[r2SCAN meta-GGA] (001)-oriented Al2Au2Sr surface [P4/nmm], outermost layer half a layer of Sr, subsurface Al: workfunction = 2.37 eV
[r2SCAN meta-GGA] CaAcPuO6 [P-31c]: formation energy relative to the convex hull = 2 meV/atom, cohesive energy = 5.91 eV atom⁻¹, ρ = 6.84 g cm⁻³, formation energy E_f calculated with spin–orbit coupling (SOC) = -3.106 eV atom⁻¹
[HSE06 hybrid DFT] ZnCdO2 [P3m1]: ion-clamped dielectric constant = 4.31, optical refractive index = 2.08, optical birefringence = 0.062, optical reflectivity at photon energies below E_g = 0.122, high-frequency polarizability α_∞ = 6.97 Å³ per formula unit
[r²SCAN+U] Mn8Ca3NaO16 [Pm]: E_f = -2.31 eV atom⁻¹
[HSE06 hybrid DFT] ordered ScTaSn0.75Ge0.25 [I4mm]: electronic DOS in a window of about ±0.4 eV centered on the Fermi energy = 0.609 states/eV per atom
[r²SCAN shifted to the HSE06 gap] OsTl2K2O6 [C2/m]: refractive index extrapolated to infinite wavelength = 3.08, ion-clamped dielectric constant = 9.52, double refraction at long wavelengths = 1.808, birefringence value (Δn) at λ = 589 nm = 2.024, direct optical absorption onset E_onset at 1 μm⁻¹ = 1.03 eV
[DFT (PBEsol)] MnCoN2 [P-4m2], 4 + 4 superlattice: electronic DOS in a window of about ±0.4 eV centered on the Fermi energy = 0.770 states/eV per atom
[r2SCAN meta-GGA] RhZnY2O6 [P2_1/c]: average on-site plus induced spin moment μ_s per Rh = 1 Bohr magnetons
[r2SCAN meta-GGA] Sn3GaIr4Sr2 [P-4m2]: plasma frequency = 3.78 eV, √⟨v_F²⟩ = 5.27 ×10⁵ m/s, ρλ = 18.8 ×10⁻¹⁶ Ω m², plasma frequency along the direction where it is lowest = 2.79 eV, maximum plasma energy ħω_p = 4.18 eV, resistivity scaling figure of merit ρλ for the best axis = 15.2 ×10⁻¹⁶ Ω m²
[r²SCAN+rVV10] AgCsPSe3 [P2_1/c] (remark: without LO-TO splitting): highest optical phonon frequency at Γ = 457 cm-1; vs measured: highest zone-centre phonon 452 cm⁻¹ (powder, far-infrared absorption in a CsI pellet)
[r2SCAN meta-GGA] Cr3Fe3SiAs2 [P-62m]: closest Fe–Si contact distance = 2.34 Å, closest Fe–As contact distance = 2.40 Å, closest Cr–Si contact distance = 2.47 Å
[r2SCAN meta-GGA] Ta2MgPb3O9 [P-3m1]: mean atoms-in-molecules (AIM) basin volume for Pb = 19.6 Å3, mean atoms-in-molecules (AIM) basin volume for Mg = 4.5 Å3, mean atoms-in-molecules (AIM) basin volume for Ta = 8.7 Å3, mean atoms-in-molecules (AIM) basin volume for O = 12.8 Å3
[r²SCAN+rVV10] Hf–Sr–O–N glass (28.9 at.% Hf, 9.1 at.% Sr, 52.1 at.% O and 9.9 at.% N) (remark: a learned potential made the glass): mass density = 8.273 g cm⁻³, E = 117.265 GPa, cation coordination number (mean) = 6.153, average distance between bonded atoms = 2.239 Å, formation energy = -3.302 eV atom⁻¹
[r²SCAN+rVV10+SOC] V3Mo5 [P4/mmm]: electronic DOS in a window of about ±0.2 eV centered on the Fermi energy = 0.555 states/eV per atom
[r2SCAN meta-GGA] Bi2Mg4N [I4/mmm] (remark: metallic, and in good metals electrons carry most of the heat): Pugh's ratio B/G = 2.79, compressional wave velocity = 3.80 km s⁻¹, shear sound velocity = 1.87 km s⁻¹, v_m = 2.10 km s⁻¹, Debye temp. = 229 K, κ_ph,min = 0.56 W/mK
[r2SCAN meta-GGA] TiZr3Hf5 [P6_3/mcm]: ρ = 10.30 g cm⁻³, cohesive energy = 5.91 eV atom⁻¹, total density of states (TDOS) at E_F = 0.74 per eV per atom
[r²SCAN + spin-orbit coupling] Ta2LaSrO3N3 [P1], n-type conduction: S at carrier concentration 1e+18 cm⁻³ and T = 600 K = -592 uV/K, S at carrier concentration 1e+19 cm⁻³ and T = 600 K = -395 uV/K, S at carrier concentration 1e+20 cm⁻³ and T = 600 K = -208 uV/K, S at carrier concentration 1e+21 cm⁻³ and T = 600 K = -69 uV/K
[vdW-DF3-opt1] (101)-oriented ScY2Ge2 surface [P4/mbm], 9.1 Å film: workfunction = 3.46 eV
[r²SCAN+rVV10 with HSE06 band edges] Ba2TiS4 [P21/m], S vacancy, site 4f at -0.01 0.01 0.72, in the growth that favours it most (remark: further charges may be stable): formation energy at the VBM for charge state +2 = -1.26 eV, formation energy at the VBM for charge state +1 = 0.27 eV, formation energy at the VBM for charge state 0 = 2.76 eV
[r²SCAN+rVV10] URb2O2S2 [C2/m]: electron mass parallel to the b-axis = 3.2 m0
[r²SCAN + spin-orbit coupling] AgAuO2 [P21/c] (remark: The undoped crystal's own electrons and holes change the coefficient by 10 μV/K or more up to 10¹⁹ per cm³ at 900 K, and the second set's often at heavier doping and lower temperature too. Those values, of which some even have their sign reversed, hang on the gap, and on giving electrons and holes the same relaxation time. r2SCAN usually makes a gap too narrow. HSE06 gives these bands a gap of 1.85 eV): σ/τ in the direction of maximum conductivity at zero doping and T = 600 K = 0.0042 ×10¹⁸ per Ω m s, σ/τ in the direction of maximum conductivity at zero doping and T = 900 K = 0.12 ×10¹⁸ per Ω m s, undoped conductivity-to-relaxation-time ratio in the second most conductive principal direction at 600 K = 0.0026 ×10¹⁸ per Ω m s, undoped conductivity-to-relaxation-time ratio in the second most conductive principal direction at 900 K = 0.078 ×10¹⁸ per Ω m s, undoped σ/τ along the least conducting axis at 600 K = 0.0020 ×10¹⁸ per Ω m s, undoped σ/τ along the least conducting axis at 900 K = 0.052 ×10¹⁸ per Ω m s
[HSE06 hybrid DFT] GaZn2PN4 [I-4]: E_f = -0.51 eV atom⁻¹
[r²SCAN+rVV10] BiSn2In [Fm-3m]: position of the reflectivity dip = 620 nm, reflectivity at the bottom of the spectral dip = 78 %
[r2SCAN meta-GGA] ordered In0.875Al0.125As [F-43m]: dE_g/dT due to thermal expansion at 300 K = -0.08 meV/K, implicit (lattice dilation) part of the zero-point bandgap correction = -19 meV, ΔE_g(300 K) from thermal expansion (incl. zero-point) = -30 meV